DFT results

formula  symmetry  case  lab value  functional  remark  result
farringtonite-type MgCo2(PO4)2  -  (010) surface, terminated by half a layer of Mg, with O beneath, from the bulk band edges  -  r2SCAN+U  -  surface electron affinity χ 2.81 eV
Ba2OsH6  Fm-3m  -  -  r²SCAN  -  average Bader volume per Ba atom 26.4 Å³; average Bader volume per Os atom 19.2 Å³; average Bader volume per H atom 9.8 Å³
MgCdSn2P4  I-4, #82  electrons in the conduction band  -  HSE06 + SOC  -  maximum power factor divided by relaxation time at 300 K 2.4 ×10¹⁰ W/(m K² s); maximum power factor divided by relaxation time at 600 K 20 ×10¹⁰ W/(m K² s); maximum power factor divided by relaxation time at 900 K 53 ×10¹⁰ W/(m K² s)
amorphous SiBaAlON (28.2 at.% Si, 7.7 at.% Ba, 6.8 at.% Al, 23.5 at.% O and 33.8 at.% N)  -  -  -  r2SCAN+rVV10  a learned potential made the glass; this method failed its lab check; its conductivities tend to be low  κ_AF at 600 K 1.03 W/m-K
hexagonal Mn3Ge  -  -  ordered moment 2.2 μB (hexagonal, breathing kagome, for Mn, 10 K, polarized neutron diffraction); Mn3Ge (D0_22, I4/mmm): saturation magnetisation 0.09 T (298 K)  r²SCAN  -  maximum on-site magnetic moment 3.67 Bohr magnetons; saturation magnetization 0.56 T; absolute value of the spin polarization at E_F 27 %; E(lowest non-FM order) − E(FM) -88 meV per magnetic atom
D019 Ti3Ga  -  -  -  r²SCAN  -  compression modulus 118 GPa
CaPtGe2  Cmcm, #63  -  -  r²SCAN  -  unscreened Drude plasma frequency ħω_p 4.92 eV; minimum Drude plasma frequency over polarization directions 3.25 eV; energy of the lowest-lying plasmon 14.16 eV; solar absorptivity of the opaque material 43 %; visible light transmittance of a 10 nm film 40 %; width of the energy range where the principal components of Re ε differ in sign 0.00 eV
BiTa7O19  P-6c2  -  -  r²SCAN  -  electron DOS mass m_de 7.7 m0; effective density of states for electrons at T = 300 K 5.4e+20 cm⁻³; CB1–CB2 separation 0.00 eV; effective hole mass 3.2 m0; density-of-states mass m_d* for holes 6.2 m0; valence-band effective DOS at 300 K 3.8e+20 cm⁻³
Y3As2  P-3m1, #164  -  -  r2SCAN+rVV10  -  DOS at the Fermi level 0.44 per eV per atom
Y6CrO12  R-3, #148  -  -  r²SCAN  -  electron DOS mass m_de 12 m0; effective density of states for electrons at T = 300 K 1.1e+21 cm⁻³; CB1–CB2 separation 0.00 eV; effective hole mass 3.7 m0; density-of-states mass m_d* for holes 10 m0; valence-band effective DOS at 300 K 8.5e+20 cm⁻³
LiSr2PuO6  P21/c, #14  -  -  r²SCAN  -  effective mass of electrons at an angle of 9° to the crystallographic a axis 19 m0; effective mass of electrons along the crystallographic b axis 24 m0; electron effective mass m_e* at 9° from the (001) normal 48 m0
La5Mg4Ag4  I4/m  -  -  r²SCAN  -  imaginary part of the interband dielectric function at 3 eV 7.9; imaginary part of the interband dielectric function at 5 eV 3.8